{"formula": "ordered MoSe0.5S1.5", "sg": "P3m1", "experiment": "MoSe0.5S1.5 (alloy, P63/mmc): optical gap = 1.79 eV (1 layer, photoluminescence)", "xc": "HSE06+D3", "computed direct gap Eg^dir [eV]": 1.85, "bandgap calculated with spin–orbit coupling (SOC) [eV]": 1.13, "theoretical density [g/cm³]": 5.92, "decomposition energy ΔEd (compound minus competing phases) [meV per atom]": 7}
{"formula": "B3 La2 N6 Y1", "sg": "P-1", "xc": "DFT-HSE06", "computed direct gap Eg^dir [eV]": 3.38}